Q: What does SevenNet-0 (machine-learned potential) give for PtPb (space group P63/mmc)?
A: The V/N is 23 Å³ per atom.
Experimentally, it has a volume of 21.49 Å³/atom (diffraction).

Task: estimate the GGA-PBEsol result for Cs2PdI6 (cesium palladium iodide) (space group I4/mmm, tetragonal) (+0.5% (001) biaxial strain).
Answer: lowest Γ-point phonon frequency excluding acoustic modes (imaginary reported as negative) 13.54 cm-1